First-principles data

- Au12In5Ga2 in C2/m: r²SCAN N(E_F) including spin-orbit coupling 0.26 per eV per atom
- cubic boron arsenide, under 12 GPa: r²SCAN theoretical min. direct gap 3.525 eV [measured: BAs (zinc blende, F-43m) at ambient pressure: smallest direct gap 4.12 eV (300 K, spectroscopic ellipsometry)]
- GaRuCoCr in F-43m, #216: r²SCAN partial DOS of Cr 3d states at E_F per eV and Cr atom 0.13, partial DOS of Co 3d states at E_F per eV and Co atom 0.080, partial DOS of Ru 4d states at E_F per eV and Ru atom 0.061, partial DOS of Ga 4s states at E_F per eV and Ga atom 0.004, partial DOS of Ga 4p states at E_F per eV and Ga atom 0.017
- Pt₂HoSi₂ in P4/nmm, #129: r²SCAN free-carrier plasma energy without interband screening 5.11 eV, minimum unscreened plasma energy over polarizations 4.13 eV, energy of the lowest plasmon mode 18.80 eV, plasmonic figure of merit −ε′/ε″ at 633 nm 0.21, α_s (opaque sample) 44 %, daylight transmission at 10 nm thickness 40 %
- SnCoSi in P2₁/m, #11: r²SCAN-L theoretical VBM–CBM gap 0.00 eV
- Au2InSn in R3m: PBEsol lowest Γ-point phonon frequency excluding acoustic modes (imaginary reported as negative) 65.17 cm⁻¹
- 4H-silicon carbide in P6₃mc, #186, B–F complex (B_Si–Fᵢ): r²SCAN (remark: B_Si–F_i can rearrange into a lower defect) pair binding energy (B_Si[1-] + Fᵢ[1+] → (B_Si–Fᵢ)[0], positive = bound) 1.93 eV, pair binding energy (B_Si[1-] + Fᵢ[1-] → (B_Si–Fᵢ)[2-], positive = bound) -0.57 eV
- ordered AgIn₀.₅Ga₀.₅S₀.₅Se₁.₅ in P1, #1: r²SCAN-L volume per atom 25.6 Å3/atom
- IrNi₂Mn in I-4m2, #119: r²SCAN reflection dip wavelength λ_dip 690 nm, minimum reflectance of the dip 61 %
- Au₅Sr₆Sb in Immm, #71: r²SCAN Im ε_inter at ħω = 0.5 eV 55, Im ε_inter at ħω = 0.75 eV 25, Im ε_inter at ħω = 1 eV 14, Im ε_inter at ħω = 1.25 eV 14, Im ε_inter at ħω = 1.5 eV 14, Im ε_inter at ħω = 2 eV 10
- CuMgY₂ in Cmcm, #63: r²SCAN Im ε_inter at ħω = 0.5 eV 73, Im ε_inter at ħω = 0.75 eV 48, Im ε_inter at ħω = 1 eV 34, Im ε_inter at ħω = 1.25 eV 20, Im ε_inter at ħω = 1.5 eV 17, Im ε_inter at ħω = 2 eV 15
- stillwellite-type PrGeBO₅ in P3₁, #144, at 300 kelvin: r²SCAN κ_L 3.6 W m⁻¹ K⁻¹, isotopically pure lattice thermal conductivity 3.6 W m⁻¹ K⁻¹, lattice contribution to the thermal conductivity with 100 nm grains 2.7 W m⁻¹ K⁻¹, lattice thermal diffusivity α_L 1.6 mm²/s, heat capacity at constant volume (C_v) 2.29 MJ/(m³ K), heat-capacity-weighted anharmonic linewidth (% of frequency) 2.0
- Ni2SbO3 in P-1: r²SCAN+U volume per atom 13.8 Å3/atom
- 1T-hafnium disulfide, ε_biax = +0.5% in the (0001) plane: PBEsol on HSE06 bands + SOC isotropically averaged electron mobility μ_e at 300 K 26.50 cm²/(V s), average electron mobility in the strained plane at 300 K 34.51 cm²/(V s), electron mobility perpendicular to the strained plane at 300 K 10.48 cm²/(V s), direction-averaged hole drift mobility at 300 K 21.18 cm²/(V s), ⟨μ_h⟩ in the strained plane (300 K) 8.820 cm²/(V s), hole mobility μ_⊥ at 300 K (perpendicular to the strain plane) 45.91 cm²/(V s)
- SrAg2TeO6 in P21/c: r²SCAN average Bader volume per Ag atom 15.9 Å^3, average Bader volume per Sr atom 16.6 Å^3, average Bader volume per Te atom 8.6 Å^3, average Bader volume per O atom 13.2 Å^3
- C₆H₄BF₃O₂ (trifluorophenylboronic acid) in P-1, #2: r²SCAN+rVV10 V_zz(B) 2.99 ×10²¹ V/m², EFG asymmetry parameter η at the B site 0.31, absolute value of the nuclear quadrupole coupling constant of boron 2.94 MHz, highest ν_NQR(B) 1.49 MHz
- SnTlScBr₆ in P312, #149, +0.75% uniaxial deformation along [1-100]: r²SCAN+rVV10 volume per atom 34.8 Å3/atom
- ordered Hg₀.₂₅Cd₀.₇₅S in P-43m, #215, S on the Cd site (S_Cd), growth conditions most conducive to defect formation: r²SCAN+rVV10 with HSE06 band edges (remark: further charges may be stable) formation energy E_f of the defect with charge +4 for a Fermi level at the top of the valence band 1.81 eV, formation energy E_f of the defect with charge +3 for a Fermi level at the top of the valence band 1.22 eV, formation energy E_f of the defect with charge +2 for a Fermi level at the top of the valence band 1.02 eV, formation energy E_f of the defect with charge +1 for a Fermi level at the top of the valence band 1.21 eV, formation energy E_f of the defect with charge 0 for a Fermi level at the top of the valence band 1.99 eV, formation energy E_f of the defect with charge -1 for a Fermi level at the top of the valence band 3.50 eV
- ordered AlSb₀.₅As₀.₅ in I-42d, #122: r²SCAN + SOC intrinsic thermopower at 900 K with a scattering rate proportional to the density of states -226 μV K⁻¹
- B2CV6 in R-3: PET-MAD-S 1.6 (machine-learned potential) isotropic shear modulus μ (Hill approximation) 99.40 GPa, E_Hill 253.9 GPa, highest Γ-point phonon frequency of the simulation cell 683.3 cm⁻¹, VRH Poisson's ratio 0.277, aggregate compressional wave velocity V_P 7.582 km s⁻¹, polycrystalline transverse sound velocity 4.212 km s⁻¹
- InPt₂Cr in P4/mmm, #123, ε_biax = -1.2% in the (001) plane: PBEsol+DMFT long-time d-shell moment in the paramagnet (maximum over sites) 4.214 Bohr magnetons, maximum instantaneous local moment of a d shell 4.319 Bohr magnetons
- CuSeO4 in Pnma: r²SCAN ∂E_g/∂p -28.4 meV/GPa, theoretical band gap volume deformation potential 1.64 eV, volume dependence of the magnetic moment, ∂ln m/∂ln V -0.11, bulk modulus (K) 57.7 GPa
- BiAuPd₂ in Fm-3m, #225: r²SCAN 11 component of the elastic stiffness tensor in Voigt notation 144 GPa, 12 component of the elastic stiffness tensor in Voigt notation 127 GPa, 44 component of the elastic stiffness tensor in Voigt notation 41.4 GPa
- Ag₂MgSiTeSe₃ in Cc, #9: LAK (remark: doubtful: it includes the strain energy of another functional's geometry) total energy with respect to the Cm configuration with 67% unlike-atom pairs 167.5 meV/atom
- In₃PdNi₂Mg₃ in P-62m, #189: r²SCAN density of states at the Fermi energy 0.39 per eV per atom
- Ga₅Mn₂Zr in I4/mmm, #139: r²SCAN free-carrier plasma frequency 3.78 eV, root-mean-square Fermi velocity 5.17 ×10⁵ m/s, electrical resistivity times electron MFP 20.3 ×10⁻¹⁶ Ω m², lowest free-carrier plasma energy 2.79 eV, largest principal plasma frequency 4.19 eV, resistivity–mean free path product along the best axis 17.7 ×10⁻¹⁶ Ω m²
- Mn2TaTe6 in C2/m: r²SCAN + SOC MAE per unit volume 1.43 MJ/m³, anisotropy field 11 T, hardness parameter κ 3.96, theoretical limit of the magnetic energy product (BH)_max 23 kJ/m³, spin contribution to the magnetization 0.34 T
- ordered In₀.₂₅Al₀.₇₅P in P-43m, #215, Ce-on-In substitution (Ce_In): r²SCAN with HSE06 band edges (0/1+) thermodynamic transition level above the valence band edge 0.58 eV, (0/1+) thermodynamic transition level below the conduction band edge 1.83 eV
- Ba3LaRh2O9 in P-3m1: r²SCAN 11 component of the elastic stiffness tensor in Voigt notation 224 GPa, 12 component of the elastic stiffness tensor in Voigt notation 103 GPa, 13 component of the elastic stiffness tensor in Voigt notation 98.9 GPa, 33 component of the elastic stiffness tensor in Voigt notation 173 GPa, 44 component of the elastic stiffness tensor in Voigt notation 65.3 GPa, 14 component of the elastic stiffness tensor in Voigt notation -2.7 GPa
- Co₆Sc₃P₅ in Pmmn, #59: r²SCAN magnetic moment per atom 0.02 μB per atom
- UCu2P2 in P-3m1: r²SCAN density of states at the Fermi energy 0.28 per eV per atom
- GaP in F-43m, Ag migration by the interstitial mechanism, zinc-blende, charge +1: r²SCAN 3D migration barrier 0.33 eV